DFT results

Formula; Space group; Case; Theory; Remark; top zone-centre optical mode [1/cm]; observed
BaLaCuTe₃; Cmcm; -; r2SCAN+rVV10; without LO-TO splitting; 155; -
barium hexafluorostannate (BaSnF₆); Cmme; -; DFT-r2SCAN; "has imaginary modes; without LO-TO splitting"; 550; -
NaCa3Zn2; P4mm; -; DFT-PBEsol; without LO-TO splitting; 174; -
Pb₅SSe₂Te₂; Imm2; -; DFT-PBEsol; without LO-TO splitting; 180; -
silver tetraiodozincate (Ag₂ZnI₄); Pmn2₁; -; r2SCAN+rVV10; without LO-TO splitting; 181; -
Al2Te2ClBr; Cm; -; rVV10; without LO-TO splitting; 490; -
Mg₃CdSSeTe₂; Cm; at 1 GPa; DFT-r2SCAN; without LO-TO splitting; 319; -
chalcopyrite AgInSe2; I-42d; -; DFT-PBEsol; without LO-TO splitting; 203; highest zone-centre phonon = 219 cm⁻¹ (single crystal, polarised far-infrared reflectivity at room temperature)